Calculated properties

According to r2SCAN+rVV10, TaTe2 [R-3m] has a plasma frequency of 3.96 eV, an RMS Fermi velocity of 5.08 ×10⁵ m/s, a bulk resistivity × electron mean free path of 16.5 ×10⁻¹⁶ Ω m², a lowest plasma frequency ω_p of 1.98 eV, a maximum plasma frequency of 4.64 eV and a ρλ product along the best axis of 12.4 ×10⁻¹⁶ Ω m². In experiments on TaTe2 (C2/m), the plasma energy is 2.83 eV (in the basal plane, 300 K, ab-plane reflectance). At the DFT-r2SCAN level, Sc2Cu3Au [#99] shows a plasma frequency of 4.23 eV, an RMS Fermi velocity of 5.64 ×10⁵ m/s, a bulk resistivity × electron mean free path of 16.3 ×10⁻¹⁶ Ω m², a lowest plasma frequency ω_p of 3.43 eV, a maximum plasma frequency of 4.58 eV and a ρλ product along the best axis of 14.3 ×10⁻¹⁶ Ω m². According to DFT-r2SCAN, LaCoRhSn2 [#129] has a plasma frequency of 2.50 eV, an RMS Fermi velocity of 3.19 ×10⁵ m/s, a bulk resistivity × electron mean free path of 26.3 ×10⁻¹⁶ Ω m², a lowest plasma frequency ω_p of 1.50 eV, a maximum plasma frequency of 2.88 eV and a ρλ product along the best axis of 20.0 ×10⁻¹⁶ Ω m². According to DFT-r2SCAN, Ti3FeCu2Al3 [P-62m] has a plasma frequency of 2.78 eV, an RMS Fermi velocity of 2.79 ×10⁵ m/s, a bulk resistivity × electron mean free path of 19.4 ×10⁻¹⁶ Ω m², a lowest plasma frequency ω_p of 2.49 eV, a maximum plasma frequency of 3.30 eV and a ρλ product along the best axis of 15.7 ×10⁻¹⁶ Ω m². At the DFT-r2SCAN level, Mg2RhIrO8 [#65] shows a plasma frequency of 0.38 eV, an RMS Fermi velocity of 1.22 ×10⁵ m/s, a bulk resistivity × electron mean free path of 442 ×10⁻¹⁶ Ω m², a lowest plasma frequency ω_p of 0.35 eV, a maximum plasma frequency of 0.40 eV and a ρλ product along the best axis of 387 ×10⁻¹⁶ Ω m². According to DFT-r2SCAN, TmFe2B2 [I4/mmm] has a plasma frequency of 4.28 eV, an RMS Fermi velocity of 5.08 ×10⁵ m/s, a bulk resistivity × electron mean free path of 14.7 ×10⁻¹⁶ Ω m², a lowest plasma frequency ω_p of 4.00 eV, a maximum plasma frequency of 4.78 eV and a ρλ product along the best axis of 13.7 ×10⁻¹⁶ Ω m². At the DFT-r2SCAN level, Mg5Zn6 [#65] shows a plasma frequency of 6.55 eV, an RMS Fermi velocity of 10.5 ×10⁵ m/s, a bulk resistivity × electron mean free path of 12.7 ×10⁻¹⁶ Ω m², a lowest plasma frequency ω_p of 5.46 eV, a maximum plasma frequency of 7.17 eV and a ρλ product along the best axis of 10.6 ×10⁻¹⁶ Ω m². According to DFT-r2SCAN, V4Mn3Ga [#47] has a plasma frequency of 3.75 eV, an RMS Fermi velocity of 3.49 ×10⁵ m/s, a bulk resistivity × electron mean free path of 14.3 ×10⁻¹⁶ Ω m², a lowest plasma frequency ω_p of 3.17 eV, a maximum plasma frequency of 4.30 eV and a ρλ product along the best axis of 10.8 ×10⁻¹⁶ Ω m².